{"formula": "Eu(OH)3", "sg": "P21/m", "xc": "the Hubbard-I limit (on PBEsol, with multiplets scaled to measurement)", "mean lanthanide oxidation state in the Hubbard-I limit": 3, "ΔCT (occupied bands → 4f states) [eV]": 3.63}